orthorhombic yttrium aluminum silicide (Y3AlSi2) (Pnma, no. 62) was studied in r2SCAN meta-GGA, where its density of states at the Fermi level equals 0.44 per eV per atom.
The (100) surface of Mg2Ta2O7 (P-1) (ending in Mg over O) was studied in r2SCAN meta-GGA, where its half the trace of the surface stress tensor (tensile positive) equals -0.4 N/m.
Y8ON (C2) (+1.5% biaxial strain in the (010) plane) was studied in r2SCAN meta-GGA, where its D(E) averaged from about 0.2 eV below to about 0.2 eV above E_F equals 1.360 states/eV per atom, its E_strain equals 2.323 meV atom⁻¹ and its average of the two in-plane principal stresses (tension taken as positive) equals 0.807 GPa.
melt-quenched amorphous 43HfO2·18.1Ta2O5·16.1Bi2O3·22.8ZrO2 was studied in r2SCAN+rVV10 (remark: a learned potential made the glass), where its density equals 8.052 g/cm^3, its E equals 96.560 GPa, its average cation coordination number equals 5.959, its average bond length d_avg equals 2.122 Å and its energy of formation ΔE_f equals -3.023 eV per atom.
Experiment gives SrMgSnSe4 (Fdd2) a volume of 28.47 Å³/atom (293 K, diffraction). Within LAK, orthorhombic strontium magnesium tin selenide (SrMgSnSe4) (Fdd2, no. 43) is found to have an average volume per atom of 30.3 Å³ per atom.
Holes in tetragonal ordered In0.5Al0.5Te (I4/mcm, no. 140) was studied in HSE06 + spin-orbit coupling, where its thermopower at 900 K for a doping level of 1e+18 cm⁻³ equals 34 μV/K, its thermopower at 900 K for a doping level of 1e+19 cm⁻³ equals 101 μV/K, its thermopower at 900 K for a doping level of 1e+20 cm⁻³ equals 169 μV/K and its thermopower at 900 K for a doping level of 1e+21 cm⁻³ equals 46 μV/K.
monoclinic potassium hafnium zirconium telluride (K3Hf2ZrTe6) (Cm, no. 8) was studied in MACE-MPA-0 (machine-learned potential), where its average volume per atom equals 32.1 Å³ per atom.
TiVSn4 (I4/mcm) was studied in r2SCAN meta-GGA, where its ⟨μ_spin(V)⟩ within atomic spheres equals 1.84 μ_B.
Within Boltzmann equation in r2SCAN, tetragonal TlAuGeTe3 (P4/mcc, no. 124) (temperature: 300) is found to have a r2SCAN BTE mode-averaged phonon linewidth normalized by frequency at room temperature of 4.97 % and a relative coherence contribution to the lattice thermal conductivity at room temperature (BTE, r2SCAN) of 39.61 %.
Within r2SCAN meta-GGA, YCo4B4 (P42/n) is found to have an elastic tensor component C16 of 20.3 GPa.
Within r2SCAN meta-GGA, trigonal sodium niobium telluride (NaNb6Te8) (P-3, no. 147) is found to have an average volume per atom of 24.7 Å³ per atom.
Within r2SCAN+U, ZnNiP2O7 (P21/c) is found to have an elastic tensor component C11 of 254 GPa, an elastic tensor component C12 of 106 GPa, an elastic tensor component C13 of 82.9 GPa, an elastic tensor component C22 of 217 GPa, an elastic tensor component C23 of 79.9 GPa and an elastic tensor component C33 of 190 GPa.
Within r2SCAN meta-GGA, Tb6IrSe5 (C2/m) is found to have a density of 8.61 g/cm^3 and an electronic density of states at the Fermi level N(E_F) of 0.57 per eV per atom.
Va_Cu in tetragonal SrCuSF (P4/nmm, no. 129) was studied in DD-RSH-CAM, where its transition level ε(0/-1) measured from the VBM equals 0.14 eV and its transition level ε(0/-1) measured down from the CBM equals 3.79 eV.
half-Heusler TaCoSn (F-43m) was studied in r2SCAN meta-GGA, where its shear elastic modulus equals 95.5 GPa, its E equals 243 GPa, its Poisson's ratio (μ) equals 0.27, its density equals 11.5 g/cm^3, its B equals 180 GPa and its universal elastic anisotropy (A_U) equals 0.14.
Within DFT (PBEsol), PdCuSn6 (R-3) is found to have an average volume per atom of 23.3 Å³ per atom.